Au2AgZn (space group P4/mmm) (at 8 GPa) was studied in PET-OMAD-S (machine-learned potential), where its volume equals 15.2 Å³/atom.

Within rev-vdW-DF2, Ba5YO6 (space group C2/m, monoclinic) is found to have a volume of 19.4 Å³/atom.

copper(II) molybdate-III (space group P-1, triclinic) was studied in PET-OMat-S (machine-learned potential) (remark: not the ground state), where its volume equals 11.8 Å³/atom. In experiments on it, the volume is 11.13 Å³/atom (diffraction).

Within WC, hexagonal chromium disilicide (+1.5% equibiaxial strain in (0001)) is found to have a volume of 12.0 Å³/atom. When unstrained CrSi2 (P6422) is measured, the volume is 12.02 Å³/atom (diffraction).